Simulation summary

Calculations on TbCoIn5 (P4/mmm) with r²SCAN yield a cell volume per atom of 22.0 Å^3/atom.
With r²SCAN, we obtain for Ca1 Co1 P1 (P213) a cell volume per atom of 17.4 Å^3/atom.
With HSE, we obtain for Ge4 Hf4 Pd1 Pt3 (P-43m) a cell volume per atom of 19.2 Å^3/atom.
With r²SCAN, we obtain for Pb1 Se6 Sn5 (C2/m) a cell volume per atom of 27.6 Å^3/atom.
With r²SCAN, we obtain for Al1 Mn1 Rh2 (P4/mmm) a cell volume per atom of 13.5 Å^3/atom.
Calculations on Co6 Ta1 W1 (P4/mmm) with vdW-DF3-opt2 yield a cell volume per atom of 11.5 Å^3/atom.
With rMS-RPBEl, we obtain for Pb3 Te4 Y1 (Cmmm) a cell volume per atom of 34.2 Å^3/atom.
With LAK, we obtain for Cd1 Cs2 Se8 Sn3 (P212121) a cell volume per atom of 36.5 Å^3/atom. Experimentally, it has a volume of 33.44 Å³/atom (293 K, diffraction).